Calculations on the tetragonal Cu$_2$BeSiTe$_4$(101) surface (space group I$\bar{4}$, No. 82) with r2SCAN+rVV10 yield a surface energy γ of 0.58 J m-2.
With r²SCAN, we obtain for orthorhombic Y$_2$RhSb (space group Amm2, No. 38) an average imaginary part of the interband relative permittivity (800–2500 nm) of 30.
Calculations on $\mathrm{V_{O}}$ in monoclinic MgSO$_4$·H$_2$O (space group C2/c, No. 15) (4e (0, 0.88, 0.25)) with DD-RSH-CAM (remark: further charges may be stable) yield a (2+/0) transition level above the valence band of 4.46 eV and a (2+/0) transition level below the conduction band of 6.34 eV.
Calculations on triclinic FeV(PO$_4$)$_2$F$_2$ (space group P$\bar{1}$, No. 2) (at a temperature of 600 K) with r2SCAN+U yield a 50% thermal conductivity accumulation frequency of 80 1/cm and a 90% thermal conductivity accumulation frequency of 409 1/cm.
With HSE, we obtain for B2 ScAg a ΔE$_f$ of -0.26 eV atom⁻¹. As measured, ScAg (Pm-3m) has a formation enthalpy of -52.5 kJ/mol.
Calculations on triclinic C$_{18}$H$_{10}$Cl$_2$O$_2$S$_2$ (space group P$\bar{1}$, No. 2) with PET-MAD-S 1.6+D3(BJ) (machine-learned potential) yield a lowest zone-center optical phonon frequency (negative if imaginary) of 51.45 1/cm.
Calculations on the tetragonal KNa$_2$CuO$_2$(110) surface (space group I4mm, No. 107) with r2SCAN+rVV10 yield a surface energy γ of 0.58 J m-2.
With Boltzmann equation in r2SCAN, we obtain for monoclinic MgZn$_2$Te$_3$ (space group Cc, No. 9) a ratio of largest to smallest principal lattice thermal conductivity at 300 K from the phonon Boltzmann equation at the r²SCAN level of 1.10, a 300 K lattice thermal conductivity (LTC) in the lowest-κ direction from r2SCAN Boltzmann transport calculations of 11.57 W/m-K, a mean phonon Γ/ω (r2SCAN, 300 K) of 1.0 % and a directionally averaged lattice contribution to the thermal conductivity at 300 K (DFT, r2SCAN) of 12.03 W/m-K.
With r²SCAN, we obtain for monoclinic Ca$_2$PaP$_3$ (space group C2/m, No. 12) a cell volume per atom of 24.2 Å³/atom.
Calculations on tetragonal Au$_2$CuGe (space group P4/mmm, No. 123) with r²SCAN yield an optical reflectivity R at 450 nm of 58 %, an optical reflectivity R at 550 nm of 64 %, an optical reflectivity R at 633 nm of 66 % and an optical reflectivity R at 650 nm of 67 %.
Calculations on tetragonal UCoSb$_2$ (space group P4/nmm, No. 129) with MS0 (remark: not the ground state) yield a DOS near E$_F$ (about ±0.2 eV) of 0.938 states/eV per atom, a spin polarisation in the vicinity of the Fermi level of 52.13 % and a largest local magnetic moment (spin contribution) of 1.395 Bohr magnetons.
With HSE, we obtain for SnNbF6 (space group C2/m) an electronic contribution to the dielectric constant of 2.48, an index of refraction (n) of 1.58, a n$_{max}$ − n$_{min}$ of 0.031, a below-bandgap Fresnel reflectance of 0.050 and a clamped-ion polarisability of 12.0 Å³ per formula unit.
Calculations on the 1s core orbital of oxygen in tetragonal BaCu$_2$O$_2$ (space group I4$_1$/amd, No. 141) with HSE yield a BE relative to the VBM of 527.99 eV.
Calculations on RuPt3Al4 (space group P4/mmm) with r²SCAN yield a DOS near E$_F$ (about ±0.2 eV) of 0.252 states/eV per atom.
Calculations on tetragonal Ta$_2$WRu$_5$B$_2$ (space group P4/mbm, No. 127) with r²SCAN yield an average Bader volume per Ta atom of 13.2 Å³, an average Bader volume per W atom of 14.0 Å³, an average Bader volume per Ru atom of 15.2 Å³ and an average Bader volume per B atom of 7.0 Å³.
With r²SCAN, we obtain for rhombohedral GaAlO$_3$ (space group R$\bar{3}$, No. 148) (temperature: 300) a phonon thermal conductivity κ$_{ph}$ in the direction where it is highest, from the Boltzmann equation with r2SCAN at 300 K of 17.56 W/m-K, a direction-averaged phonon thermal conductivity of the isotopically pure crystal at 300 K from the Boltzmann transport equation with r2SCAN of 16.20 W/m-K, a proportion of heat-carrying phonon scattering due to four-phonon interactions in an r2SCAN BTE calculation at 300 K of 3.9 %, a phonon mean free path at 50% cumulative lattice thermal conductivity at 300 K (BTE, r2SCAN) of 66.2 nm, a lattice thermal conductivity κ$_a$ at 300 K from r2SCAN BTE calculations of 15.33 W/m-K and a r2SCAN lattice thermal conductivity κ$_L$ in the b direction at 300 K from the phonon Boltzmann equation of 15.33 W/m-K.